Simulation summary

C<sub>14</sub>H<sub>10</sub>N<sub>4</sub>O<sub>6</sub>Zn (P-1) was studied in HSE06, where its computed direct band gap equals 4.07 eV and its computed E<sub>g</sub> (with SOC) equals 4.04 eV.
Tl<sub>2</sub>Cu<sub>2</sub>ThTe<sub>4</sub> (C2/m) was studied in HSE06, where its computed direct band gap equals 1.04 eV, its computed E<sub>g</sub> (with SOC) equals 0.94 eV and its computed lowest direct bandgap including spin-orbit interaction equals 0.94 eV.
Within HSE06, Cu<sub>2</sub>Sc<sub>2</sub>O<sub>5</sub> (Pna2<sub>1</sub>) is found to have a computed direct band gap of 3.58 eV.
AlP<sub>2</sub>O<sub>6</sub>F (C2/c) was studied in HSE06, where its computed direct band gap equals 8.01 eV and its computed E<sub>g</sub> (with SOC) equals 7.76 eV.
BaPbSi<sub>3</sub>O<sub>9</sub> (P-6c2) was studied in r²SCAN, where its computed direct band gap equals 3.23 eV and its computed E<sub>g</sub> (with SOC) equals 3.09 eV.
K<sub>2</sub>BiScSe<sub>4</sub> (P2/m) was studied in HSE06, where its computed direct band gap equals 2.55 eV, its computed E<sub>g</sub> (with SOC) equals 1.83 eV and its computed lowest direct bandgap including spin-orbit interaction equals 1.92 eV.
Within r2SCAN+rVV10, AgCuPtS<sub>2</sub> (Cmc2<sub>1</sub>) is found to have a computed direct band gap of 1.15 eV.
Cs<sub>2</sub>K<sub>2</sub>CuCdSnAs (Pmma) was studied in HSE06, where its computed direct band gap equals 0.39 eV and its computed E<sub>g</sub> (with SOC) equals 0.41 eV.
AsTe3 (P1) was studied in HSE06, where its computed direct band gap equals 0.51 eV and its computed E<sub>g</sub> (with SOC) equals 0.37 eV.
Within CAM-B3LYP, BiSeI (bismuth selenoiodide) (Pnma) (on the r2SCAN+rVV10 structure) is found to have a computed direct band gap of 4.65 eV. As measured, BiSeI (Pnma) has a smallest direct gap of 1.39 eV (film, room-temperature photoluminescence peak).
Within r2SCAN+U+rVV10, Fr<sub>2</sub>VCl<sub>5</sub>F (I4mm) is found to have a computed direct band gap of 1.35 eV and a computed E<sub>g</sub> (with SOC) of 1.32 eV.
CrTaO<sub>4</sub> (chromium tantalate) (P2<sub>1</sub>/c) was studied in r2SCAN+U, where its computed direct band gap equals 2.24 eV and its computed E<sub>g</sub> (with SOC) equals 2.16 eV. In experiments on CrTaO4 (alloy, P42/mnm), the band gap is 2.82 eV (UV-vis diffuse reflectance).
Within r²SCAN, ordered Sc<sub>0.75</sub>In<sub>0.25</sub>N (Cmmm) is found to have a computed direct band gap of 1.16 eV.
Within HSE06, Ca<sub>3</sub>MgU<sub>2</sub>N<sub>6</sub> (C2/m) is found to have a computed direct band gap of 2.30 eV.
Within HSE06, TeS<sub>2</sub>O<sub>8</sub> (C2/m) is found to have a computed direct band gap of 3.12 eV, a computed E<sub>g</sub> (with SOC) of 3.03 eV and a computed lowest direct bandgap including spin-orbit interaction of 3.05 eV.
Within HSE06, GeB<sub>3</sub> (Imma) is found to have a computed direct band gap of 2.36 eV and a computed E<sub>g</sub> (with SOC) of 2.35 eV.